{"compound": "InSbSe2", "space_group": "R-3m", "system": "neutral Sb vacancy, Sb-rich", "method": "r2SCAN+rVV10", "formation energy before relaxation [eV]": 0.35}
{"compound": "F6NaSiTl", "space_group": "P312", "method": "r2SCAN shifted to the HSE06 gap with spin–orbit coupling", "direct optical absorption onset E_onset at 1 μm⁻¹ [eV]": 6.50, "computed energy difference ΔE (absorption onset minus band gap) [eV]": 0.12, "direct optical absorption onset E_onset at 10 μm⁻¹ [eV]": 6.52, "direct optical absorption coefficient α at λ = 589 nm [per μm]": 0.00, "ideal solar cell efficiency for a 0.5 μm thick absorber with direct absorption only [%]": 0.0}
{"compound": "GeP", "system": "2D form, two monolayers in the same orientation, phosphorus above phosphorus", "method": "r2SCAN+D3(BJ)", "interlayer binding energy E_b of the two sheets [J m⁻²]": 0.173}
{"compound": "V(NH3)3F3", "space_group": "P21/c", "method": "r2SCAN+U+rVV10", "main component V_zz of the EFG tensor at V [×10²¹ V/m²]": -11.4, "EFG asymmetry (V)": 0.24, "V quadrupolar coupling constant C_Q (absolute value) [MHz]": 14.3, "frequency of the uppermost V NQR line [MHz]": 3.05}
{"compound": "CaIrSn", "space_group": "P4/nmm", "system": "1.5 GPa", "method": "AM05", "computed E_gap [eV]": 0.00}
{"compound": "GeK4O4", "space_group": "P-1", "method": "r2SCAN shifted to the HSE06 gap", "direct optical absorption onset E_onset at 1 μm⁻¹ [eV]": 5.02, "computed energy difference ΔE (absorption onset minus band gap) [eV]": 0.48, "direct optical absorption onset E_onset at 10 μm⁻¹ [eV]": 5.55, "direct optical absorption coefficient α at λ = 589 nm [per μm]": 0.00, "ideal solar cell efficiency for a 0.5 μm thick absorber with direct absorption only [%]": 0.0}
{"compound": "URuGa5", "space_group": "P4/mmm", "method": "DFT-r2SCAN", "net magnetization [μB/atom]": 0.00}
{"compound": "GaHgIrRh", "space_group": "F-43m", "method": "DFT-r2SCAN", "frequency of the lowest Γ-point optical mode (negative values denote imaginary frequencies) [1/cm]": 121.0}
{"compound": "MoN2Ti", "space_group": "P6_3/mmc", "method": "DFT-r2SCAN", "ΔE_f [eV atom⁻¹]": -1.04}
{"compound": "AuInNi2", "space_group": "Fm-3m", "method": "DFT-r2SCAN", "colour parameter L*": 73, "color coordinate a*": 5, "b* (CIELAB color)": 3, "CIELAB chroma": 6}
{"compound": "BiO3Sr", "space_group": "R3", "method": "DFT-r2SCAN", "in-plane (ab) electron effective mass [mₑ]": 3.8, "m_e* along c [mₑ]": 3.5}
{"compound": "β-Ga2O3 (100) covered by MgB2", "method": "DFT-r2SCAN", "energy per unit interface area [J m⁻²]": -1.16}
{"compound": "Al5As2P2Sb", "space_group": "R3m", "method": "PET-OMAD-S (machine-learned potential)", "frequency of the lowest Γ-point optical mode (negative values denote imaginary frequencies) [1/cm]": 43.28}
{"compound": "MoNbTiZn", "space_group": "P4mm", "system": "(110) facet, 6.9 Å thick film", "method": "BEEF-vdW", "remark": "doubtful: it includes the strain energy of another functional's geometry", "surface energy per unit area [J m⁻²]": 2.13}
{"compound": "Au2Cu3NiIn2", "space_group": "Amm2", "method": "DFT-HSE06", "remark": "doubtful: it includes the strain energy of another functional's geometry", "ΔE_f [eV atom⁻¹]": -0.08}
{"compound": "Ir2MgZn", "space_group": "C2/m", "method": "DFT-r2SCAN", "Zn quadrupolar coupling constant C_Q (absolute value) [MHz]": 22.8, "frequency of the uppermost Zn NQR line [MHz]": 6.82}
{"compound": "BrClH2Na4O2", "space_group": "Pm", "method": "r2SCAN+D3(BJ)", "electron effective mass m* [mₑ]": 0.40}
{"compound": "PbSSeSn", "space_group": "P2/m", "system": "biaxial ε_∥ = -0.8%, (010) plane", "method": "MACE-MPA-0 (machine-learned potential)", "remark": "without LO-TO splitting", "ω_max(Γ) [1/cm]": 197}
{"compound": "zinc-blende InAs", "space_group": "F-43m", "method": "HSE06+D3", "atomic volume [Å³/atom]": 27.3, "lab value": "volume = 27.79 Å³/atom (diffraction)"}
{"compound": "SbY2", "space_group": "P4/nmm", "system": "(100) facet, 11.0 Å thick film", "method": "DFT-PBEsol", "computed E_gap [eV]": 0.00}
{"compound": "CdCsNpTe3", "space_group": "Cmcm", "method": "r2SCAN+rVV10", "main component V_zz of the EFG tensor at Cs [×10²¹ V/m²]": 2.08, "EFG asymmetry (Cs)": 0.44, "Cs quadrupolar coupling constant C_Q (absolute value) [MHz]": 0.173, "frequency of the uppermost Cs NQR line [MHz]": 0.036, "main component V_zz of the EFG tensor at Cd [×10²¹ V/m²]": -5.65, "EFG asymmetry (Cd)": 0.30}
{"compound": "AuBS2", "space_group": "C2/c", "system": "CB electrons", "method": "HSE06 with spin–orbit coupling", "highest power factor normalised by the relaxation time at 300 K [×10¹⁰ W/(m K² s)]": 18, "highest power factor normalised by the relaxation time at 600 K [×10¹⁰ W/(m K² s)]": 38, "highest power factor normalised by the relaxation time at 900 K [×10¹⁰ W/(m K² s)]": 55}
{"compound": "Sm2(Se2O5)2(SeO3)", "space_group": "P21/c", "method": "r2SCAN+rVV10", "remark": "4f levels left out", "energy above the convex hull [meV atom⁻¹]": 0.0, "calculated density [g cm⁻³]": 5.03}
{"compound": "P63/mmc Er(10-10) on Fd-3m Si(100)", "method": "r2SCAN+rVV10", "remark": "this method failed a lab check: work of separation", "ideal work of separation (W_sep) [J m⁻²]": 2.93}
{"compound": "Co3Sc4Zn", "space_group": "P4/mmm", "method": "DFT-r2SCAN", "nearest-neighbour Sc–Co distance [angstrom]": 2.69, "nearest-neighbour Sc–Zn distance [angstrom]": 2.90}
{"compound": "FeHNiO6Te", "space_group": "P2_1", "method": "r2SCAN+U", "largest altermagnetic band splitting [eV]": 0.30, "average altermagnetic spin splitting [eV]": 0.063, "energy of the lowest non-altermagnetic order relative to the lowest altermagnetic order [meV per magnetic atom]": 4.9}
{"compound": "CuGaSeTe", "space_group": "Cc", "method": "HSE06 with spin–orbit coupling", "thermopower S (undoped, best-conducting direction, 900 K) [μV K⁻¹]": -455, "thermoelectric power of the undoped crystal along its second-best conducting axis at 900 K [μV K⁻¹]": -459, "Seebeck coeff. (intrinsic, 3rd most conductive direction, 900 K) [μV K⁻¹]": -420}
{"compound": "BiBrCu6O8", "space_group": "Fm-3m", "method": "DFT-HSE06", "computed E_g^dir [eV]": 1.04}
{"compound": "NdAlH6", "space_group": "R-3m", "method": "DFT-r2SCAN", "bulk modulus [GPa]": 74}
{"compound": "C4NbTa2Ti", "space_group": "P4mm", "system": "(110) facet, 8.8 Å thick film", "method": "HSEsol", "remark": "doubtful", "workfunction [eV]": 3.59}
{"compound": "MgP2Zn2", "space_group": "P-3m1", "method": "DFT-r2SCAN", "C11 [GPa]": 164, "C12 [GPa]": 54.5, "C13 [GPa]": 35.1, "C33 [GPa]": 146, "C44 [GPa]": 30.5, "C14 [GPa]": -8.1}
{"compound": "C5H5AgO4", "space_group": "P2_1", "method": "r2SCAN+rVV10", "density-of-states mass of conduction electrons [mₑ]": 5.7, "effective density of states at the conduction band edge at 300 K [cm⁻³]": 3.4e+20, "energy separation to the next conduction band [eV]": 0.01, "hole effective mass [mₑ]": 4.9, "density-of-states mass m_d* for holes [mₑ]": 11, "effective density of states in the valence band at 300 K [cm⁻³]": 9.7e+20}